Calculated properties

In experiments on I1 In1 (Cmcm), the formation enthalpy is -116.3 kJ/mol (298 K).
Task: estimate the r²SCAN+rVV10 result for I1 In1 [#225].
Answer: formation energy -0.46 eV/atom

Q: What does DFT (r2SCAN) give for Fe4 Si4 Y1 Zr1 [#123]?
A: The formation energy is -0.56 eV/atom.

Task: estimate the DFT (r2SCAN) result for Fe6 Li4 O11 [#5].
Answer: formation energy -1.83 eV/atom

Q: What does DFT-PBE give for C2 Mo2 Re1 [#139]?
A: The formation energy is 0.06 eV/atom.

Task: estimate the DFT (r2SCAN) result for Ba3 In1 N1 [#12].
Answer: formation energy -0.60 eV/atom

Task: estimate the DFT-PBE result for B2 F8 Li1 Na1 [#8] (no spin).
Answer: formation energy -2.94 eV/atom

Task: estimate the DFT (r2SCAN) result for In1 Ir1 Sr1 [#62] (no spin).
Answer: formation energy -0.45 eV/atom

Q: What does DFT (r2SCAN) give for C1 Mo2 Si2 Th1 [#123]?
A: The formation energy is -0.55 eV/atom.

In experiments on O4 Si1 Zr1 (I41/amd), the formation enthalpy is -2024 kJ/mol (298 K, NIST-JANAF thermochemical tables).
Task: estimate the DFT-PBEsol result for O4 Si1 Zr1 [#166].
Answer: formation energy -2.57 eV/atom

Q: What does DFT (r2SCAN) give for Ac2 O7 Ti2 [#227]?
A: The formation energy is -3.49 eV/atom.

Task: estimate the DFT (r2SCAN) result for F4 Mg1 Tl2 [#139].
Answer: formation energy -2.76 eV/atom

Task: estimate the r²SCAN+U result for La4 Ni3 O12 [#148] (no spin).
Answer: formation energy -2.36 eV/atom

Task: estimate the r²SCAN+U result for Cs2Sr2Co2O7 [P-31m].
Answer: formation energy -1.81 eV/atom

Task: estimate the DFT (r2SCAN) result for Cd1 K6 O4 [#186].
Answer: formation energy -1.26 eV/atom

Task: estimate the r²SCAN+rVV10 result for I2 O4 S1 Sn1 [#129].
Answer: formation energy -1.14 eV/atom

Q: What does DFT-PBE give for Co3 Si1 [#194]?
A: The formation energy is -0.27 eV/atom.

Q: What does DFT (r2SCAN) give for As4 Ba1 Cs1 Fe4 [#123]?
A: The formation energy is -0.52 eV/atom.

Task: estimate the r²SCAN+rVV10 result for Ba3 Cu1 Ge5 [#189].
Answer: formation energy -0.60 eV/atom

Q: What does r²SCAN+rVV10 give for Br1 Cl2 Hf1 [#38]?
A: The formation energy is -1.84 eV/atom.

Task: estimate the PET-OMAD-S (machine-learned potential) result for Au2 Bi1 In1 [#187].
Answer: formation energy -0.12 eV/atom

Task: estimate the DFT (r2SCAN) result for Hf2 In1 Zr2 [#139].
Answer: formation energy -0.15 eV/atom

Task: estimate the r²SCAN+rVV10 result for K1 Pb1 Tl1 [#74].
Answer: formation energy -0.17 eV/atom

Task: estimate the DFT (r2SCAN) result for Bi1 F7 Mg1 [#74].
Answer: formation energy -2.58 eV/atom

Q: What does r²SCAN+rVV10 give for Bi1 Lu1 O3 [#62]?
A: The formation energy is -2.50 eV/atom.

Q: What does r²SCAN+D4 give for Cl3 O10 P5 [#8]?
A: The formation energy is -1.80 eV/atom.

Task: estimate the DFT-PBEsol result for Ti2Nb2Tc [C2/m].
Answer: formation energy -0.18 eV/atom

Q: What does DFT (r2SCAN) give for Fe1 H6 Li1 Ti1 [#216]?
A: The formation energy is -0.27 eV/atom.

Task: estimate the DFT (r2SCAN) result for Ta2NbGaB4 [P3m1].
Answer: formation energy -0.69 eV/atom

Task: estimate the DFT (r2SCAN) result for Cu2 In1 Sb1 [#187].
Answer: formation energy -0.04 eV/atom

Task: estimate the DFT (LDA) result for Li2CaPbO4 [I-42m] (remark: doubtful: it includes the strain energy of another functional's geometry).
Answer: formation energy -2.21 eV/atom

In the lab, PbS (Fm-3m) shows a formation enthalpy of -100 kJ/mol (298 K).
Task: estimate the DFT-PBEsol result for galena (PbS) [#225] (started as rocksalt).
Answer: formation energy -0.57 eV/atom

Task: estimate the vdW-DF-cx result for CsLiPtSe3 [P21/m].
Answer: formation energy -0.78 eV/atom